Calculated properties

Calculations on orthorhombic Mg30MnFeO32 in No. 47 with r²SCAN+U yield a vibrational contribution to the free energy at 50 K of 73 meV per atom, a vibrational contribution to the free energy at 100 K of 73 meV per atom, a vibrational contribution to the free energy at 200 K of 68 meV per atom, a vibrational contribution to the free energy at 298 K of 57 meV per atom, a vibrational contribution to the free energy at 600 K of -12 meV per atom and a vibrational contribution to the free energy at 1000 K of -158 meV per atom. Calculations on InAl2AsBi2 in P3m1 with HSE06 yield a near-Fermi-level density of states (DOS, window half-width ≈ 0.2 eV) of 0.044 states/eV per atom, a modulus of rigidity (Hill average) of 24.82 GPa, an E_Hill of 63.45 GPa, a C11 of 82.28 GPa, a C12 of 31.69 GPa and a C13 of 26.16 GPa. With r2SCAN, we obtain for a neutral C vacancy in Y8Rh5C12 in C2/m (site 4i at 0.17 0 0.35, C-rich) an E_f of 1.11 eV. Calculations on tetragonal MgF2(110) on triclinic In4Sn3O12(01-1) with r²SCAN+rVV10 with HSE06 band edges yield a ΔEv (MgF2 relative to In4Sn3O12) of -2.66 eV and a ΔEc (MgF2 relative to In4Sn3O12) of 4.19 eV. Calculations on monoclinic Cu2HgI3Cl in No. 8 with HSE06 yield a calculated energy gap of 1.47 eV. Calculations on triclinic BaLaCoNbO6 in No. 1 with r²SCAN+U yield a mean atomic volume of 13.2 A^3/atom. Calculations on rhombohedral Cs3CeY3Se8 in No. 166 with r²SCAN+rVV10 yield a conduction-band density-of-states effective mass of 26 mₑ, an effective density of states for electrons at T = 300 K of 3.4e+21 per cm³, an energy separation to the next conduction band of 0.18 eV, a hole effective mass of 1.1 mₑ, a density of states effective mass of holes of 2.5 mₑ and a 300 K effective density of valence-band states NV of 9.9e+19 per cm³. With HSE06, we obtain for monoclinic TiSnO3 in No. 11 a calculated energy gap of 3.09 eV. Measurements on TiSnO3 (R-3) find a band gap of 1.82 eV (powder, diffuse reflectance). Calculations on tetragonal Y2PdPt4Al3 in No. 115 with r2SCAN yield an interband ε2 at 3 eV of 11 and an interband ε2 at 5 eV of 7.1. With r²SCAN with spin–orbit coupling, we obtain for ZrNiGe in Pnma (remark: The undoped crystal's own electrons and holes change the coefficient by 10 μV/K or more up to 10²¹ per cm³ at 300 K, up to 10²¹ at 600 K and up to 10²¹ at 900 K, and the second set's often at heavier doping and lower temperature too. Those values, of which some even have their sign reversed, hang on the overlap, and on giving electrons and holes the same relaxation time. HSE06 gives these bands no gap) a Seebeck coefficient Sa of the undoped material at 300 K of 7 uV/K, a Seebeck coefficient Sa of the undoped material at 600 K of -11 uV/K, a Seebeck coefficient Sa of the undoped material at 900 K of -33 uV/K, an undoped thermopower at 300 K with ∇T along b of -30 uV/K, an undoped thermopower at 600 K with ∇T along b of -24 uV/K and an undoped thermopower at 900 K with ∇T along b of -21 uV/K. With HSE06, we obtain for cubic Fr2KLuI6 in No. 225 a calculated Eg^dir of 4.57 eV, a calculated energy gap including spin-orbit interaction of 4.32 eV and a calculated minimum vertical band gap in the presence of SOC of 4.32 eV. With MACE-MPA-0 (machine-learned potential), we obtain for tetragonal SrNi2Si2 in No. 139 (-2.4% isotropic strain within the (001) plane) a softest optical mode frequency at q = 0 (negative if unstable) of 112.1 cm^-1. With r²SCAN+rVV10, we obtain for monoclinic Cs5H4Br in No. 12 a me* along b of 0.62 mₑ, an electron effective mass in a direction tilted 4 degrees from the a axis of 1.0 mₑ and a me* at 4° from the ab-plane normal of 2.9 mₑ. With r2SCAN, we obtain for tetragonal Ba5Sr2Ta3O15 in No. 79 an average Bader charge of Ba of 1.59 e, an average Bader charge of Sr of 1.60 e, an average Bader charge of Ta of 2.94 e and an average Bader charge of O of -1.33 e. With r2SCAN, we obtain for triclinic Mn2CrSe4 in No. 2 an elastic stiffness constant C11 of 91.7 GPa, an elastic stiffness constant C12 of 35.6 GPa, an elastic stiffness constant C13 of 39.5 GPa, an elastic stiffness constant C22 of 108 GPa, an elastic stiffness constant C23 of 44.9 GPa and an elastic stiffness constant C33 of 104 GPa. Calculations on GaBP2 in Pmc21 with PBEsol yield a softest optical mode frequency at q = 0 (negative if unstable) of 85.11 cm^-1. With PBEsol+DMFT, we obtain for VAu4 in C2/m a largest paramagnetic-state d-shell local moment at long times of 2.630 Bohr magnetons and a highest instantaneous on-site magnetic moment of the d electrons of 3.002 Bohr magnetons. Calculations on tetragonal Ti2VO6 in No. 136 with r²SCAN+U yield a principal component of the electric field gradient at the titanium site of 1.96 ×10²¹ V/m², a ηQ(Ti) of 0.14, an absolute value of the nuclear quadrupole coupling constant of titanium of 11.7 MHz, a max. NQR freq. (Ti) of 2.51 MHz, a principal component of the electric field gradient at the vanadium site of 8.54 ×10²¹ V/m² and a ηQ(V) of 0.02. With r2SCAN, we obtain for rhombohedral BaTiO3 in R3m a hole effective mass in the Fröhlich model of 2.2 mₑ and an electron Fröhlich mass of 1.6 mₑ. With r²SCAN+rVV10, we obtain for monoclinic NpCl4 in No. 12 a distance to the convex hull of 9 meV per atom, a cohesion energy of 4.21 eV per atom, a density of 4.71 g/cm³ and a formation energy with SOC of -2.171 eV per atom. As measured, NpCl4 (I41/amd) has a density of 4.92 g/cm³ (given as specific gravity). As measured, NpCl4 (ThCl4 type, I41/amd) has a formation enthalpy of -238 kcal/mol (298 K). Calculations on orthorhombic Sr2Rh2Cu in No. 71 with r2SCAN yield a number of 4d electrons per rhodium atom in filled states of 8.7, a mean energy of the filled rhodium 4d states measured from the Fermi level of -2.08 eV, a number of 3d electrons per copper atom in filled states of 9.8 and a mean energy of the filled copper 3d states measured from the Fermi level of -2.70 eV. With r²SCAN+U, we obtain for K2Cu2IrO6 in R-3m a Fermi-level DOS projected onto Cu 3d orbitals (per eV per Cu atom) of 0.25, a Fermi-level DOS projected onto Ir 5d orbitals (per eV per Ir atom) of 1.22 and a Fermi-level DOS projected onto O 2p orbitals (per eV per O atom) of 0.34. Calculations on orthorhombic CuPtO2 in No. 53 with r2SCAN yield a magnetic moment per atom of 0.00 μ_B/atom. Calculations on orthorhombic Li2VBr4 in No. 65 with r²SCAN+U yield a √⟨u²⟩ per Cartesian component for Li at 298 K of 0.186 Å, a √⟨u²⟩ per Cartesian component for V at 298 K of 0.113 Å and a √⟨u²⟩ per Cartesian component for Br at 298 K of 0.124 Å. Calculations on rhombohedral MgMn2SnO6 in No. 146 (transition: Curie) with r²SCAN+U fit to orders, Monte Carlo yield a TC (energy-mapping method) of 175 K. Calculations on the (112) face of tetragonal Cu6GaGe in No. 123 with r2SCAN yield a surface formation energy of 1.13 J/m². Calculations on hexagonal Zr2ZnAl3 in No. 194 with r2SCAN yield a DOS spin polarization at EF of 10 %. With PET-OMAD-S (machine-learned potential), we obtain for cubic AgGeSb in No. 216 a softest optical mode frequency at q = 0 (negative if unstable) of 59.15 cm^-1. Calculations on AgSe6I2 in P-1 with r²SCAN+rVV10 yield an electronic density of states N(EF) with SO coupling of 0.55 per eV per atom. With r2SCAN, we obtain for tetragonal Ca2Ni4GaSi3 in No. 115 a worst-axis resistivity scaling figure of merit ρ0 × λ of 18.3 ×10⁻¹⁶ Ω m². Calculations on NbGe in P213 with r2SCAN yield an elastic shear modulus of 84 GPa and a Young's modulus of elasticity of 216 GPa. Calculations on GdSH in P63/mmc with r2SCAN yield a C33 of 173.7 GPa, a C44 of 68.30 GPa, a largest on-site spin moment of 6.833 Bohr magnetons, a Poisson's ratio (Hill) of 0.199, a polycrystalline P-wave velocity of 5.271 km s⁻¹ and a S-wave velocity of the polycrystalline material of 3.232 km s⁻¹.